formula, symmetry, system, functional, remark, result, expt.
Si2S3O, No. 5, -, HSE12s, -, lowest optical phonon at the zone centre (negative if imaginary) 103.7 cm⁻¹, -
La3Tl3S3TeSe2, No. 8, -, PBEsol, doubtful, mean electron effective mass 0.86 m_e, -
KCdGeP2, P-1, -, r²SCAN+rVV10, -, "electrons per atom (filled shells, Ge 4p) 2.5; electrons per atom (filled shells, P 3p) 4.1; band centre from the valence band top (filled shells, P 3p) -2.21 eV", -
cobalt, No. 225, all spins aligned parallel, LDA, -, density of states within about 0.4 eV of the Fermi level 1.134 states/eV per atom; spin polarisation near the Fermi level -60.54 %; largest spin moment on one atom 1.650 μB, "Co (cubic close-packed (fcc), nanocrystalline, Fm-3m): ordered moment = 1.8 μB (film, 21.6 nm, for Co, 300 K, SQUID magnetometry)"
"a-ZrO2-TiO2 (31 mol% TiO2, balance ZrO2)", -, -, r²SCAN with HSE06's shift, a learned potential made the glass, calculated Tauc gap 4.41 eV; refractive index at 633 nm 2.255, -
K4MnNp3Te8, R-3m, -, r²SCAN+rVV10, -, "sizes of spin moments (with spin-orbit coupling, Mn) 4.55 μB; sizes of spin moments (with spin-orbit coupling, Np) 3.54 μB; net spin moment (with spin-orbit coupling) 15.65 μB per formula unit", -
FeCo2Ga, No. 225, "+2.4% (001) biaxial strain, out-of-plane dimension fixed", r²SCAN, -, lowest optical phonon at the zone centre (negative if imaginary) 201.1 cm⁻¹, -
vaterite-type yttrium borate, No. 15, conduction electrons, HSE06+SOC, -, Seebeck coefficient at 900 K (doping 1e+18 per cm³) -781 μV/K; Seebeck coefficient at 900 K (doping 1e+19 per cm³) -583 μV/K; Seebeck coefficient at 900 K (doping 1e+20 per cm³) -385 μV/K; Seebeck coefficient at 900 K (doping 1e+21 per cm³) -194 μV/K, -
hollandite KIr4O8, No. 12, -, r²SCAN, "metallic, and in good metals electrons carry most of the heat", bulk over shear modulus 3.94; longitudinal sound speed 4.55 km/s; transverse sound speed 1.98 km/s; mean sound speed 2.24 km/s; Debye temperature 287 K; minimum lattice thermal conductivity 0.88 W/(m K), -
Sr5MgGa4, No. 123, -, r²SCAN, -, colour CIELAB (L*) 83; colour CIELAB (a*) -1; colour CIELAB (b*) 3; colour CIELAB (C*) 3, -
V12Ga3Sn, No. 47, -, r²SCAN, -, "electrons per atom (filled shells, V 3d) 4.0; band centre from the Fermi level (filled shells, V 3d) -1.53 eV; electrons per atom (filled shells, Ga 4s) 1.2; band centre from the Fermi level (filled shells, Ga 4s) -7.26 eV; electrons per atom (filled shells, Ga 4p) 2.8; band centre from the Fermi level (filled shells, Ga 4p) -2.84 eV", -
Li3CuFe3O8, No. 166, -, HSE06, -, sizes of the largest moments within atomic spheres (Fe) 4.00 μB; sizes of the largest moments within atomic spheres (Cu) 0.82 μB; sizes of the largest moments within atomic spheres (O) 0.34 μB, -
Sc6CP2Se3, No. 12, -, r²SCAN, -, unscreened plasma energy of free electrons 3.49 eV; least unscreened plasma energy over polarisations 2.80 eV; lowest plasmon 1.30 eV; width of clear window above plasmon 0.00 eV; sunlight absorbed by an opaque piece 63 %; daylight through a 10 nm film 45 %, -
CuSeF, No. 12, -, r²SCAN+rVV10, -, bulk over shear modulus 2.96; longitudinal sound speed 3.17 km/s; transverse sound speed 1.53 km/s; mean sound speed 1.72 km/s; Debye temperature 204 K; minimum lattice thermal conductivity 0.55 W/(m K), -
Nb2VCo9, No. 123, -, r²SCAN, -, bulk modulus 229 GPa, -
Sr3Pd, No. 182, -, HSE06, -, formation energy -0.41 eV/atom, -
cubic Cu (100) grown on orthorhombic FeP2 (101), -, -, r²SCAN+rVV10, this method failed a lab check: work of separation, work of separation 3.08 J/m², -
a-O66.67Si33.33, -, "germanium replacing silicon, avg. over sites, EF = 0 at the VBM, Δμ_Ge = Δμ_Si = 0 relative to the elements", r²SCAN, the same calculation in HSE06 failed its lab check; a learned potential made the glass; only 1 of 6 sites gave a value, formation energy (charge +1) 4.49 eV, -
AgCr(SO4)2, No. 12, -, r²SCAN+rVV10, -, net magnetic moment 0.00 μB/atom, -
LaIrAsF, No. 129, -, r²SCAN, -, sunlight absorbed by an opaque piece 59 %; daylight through a 10 nm film 27 %; width of hyperbolic range 0.00 eV; mean interband ε2 from 800 to 2500 nm 11, -
Tl2CdSnSe4, No. 121, -, r²SCAN+rVV10, -, field gradient Vzz (Se) 25.3 ×10²¹ V/m²; field gradient's asymmetry (Se) 0.49, -
BeZn3Te4, No. 121, "+2% (001) biaxial strain, out-of-plane dimension fixed", PBEsol, -, static dielectric constant 11.3, -
Mg3Hg2Se5, R3m, -, HSE06, -, calculated band gap 1.03 eV, -
ZrIr2In7, No. 139, -, r²SCAN, -, states at the Fermi level per eV per atom of its element (Zr 4d) 0.59; states at the Fermi level per eV per atom of its element (Ir 5d) 0.41; states at the Fermi level per eV per atom of its element (In 5s) 0.028; states at the Fermi level per eV per atom of its element (In 5p) 0.18, -
Ni6InGaN, No. 119, -, r²SCAN, -, lattice constant a 5.244 Å; lattice constant c 7.412 Å; density 8.972 g/cm³; mean distance to the nearest neighbour 2.043 Å, -
KGdTeSe, R3m, -, r²SCAN+rVV10, -, largest spin moment within a sphere 7.00 μB, -
W3N2, No. 166, -, SevenNet-0 (machine-learned potential), -, lowest optical phonon at the zone centre (negative if imaginary) 56.45 cm⁻¹, -
SrHgAs2O7, No. 2, -, r²SCAN, -, mean electron effective mass 0.41 m_e, -
cadmium iodide, No. 164, "two-dimensional structure, 1L", MACE-MPA-0+D3(BJ) (machine-learned potential), -, cleavage energy 0.22 J/m2, -
Mg2Pt4Cu2B, No. 139, -, r²SCAN, -, mean Bader basin volume (Mg) 5.3 Å³; mean Bader basin volume (Pt) 21.1 Å³; mean Bader basin volume (Cu) 12.3 Å³; mean Bader basin volume (B) 5.7 Å³, -
Tl5PS4F2, No. 38, -, r²SCAN+rVV10 shifted to the HSE06 gap, -, refractive index at 589 nm (along a) 2.78; refractive index at 589 nm (along b) 2.82; refractive index at 589 nm (along c) 2.68, -
a-La0.9Si0.1O1.55 in contact with Si, -, -, r²SCAN, a learned potential made the glass; this method failed its lab check, insulator density 5.859 g/cm³; insulator's optical permittivity 4.003, -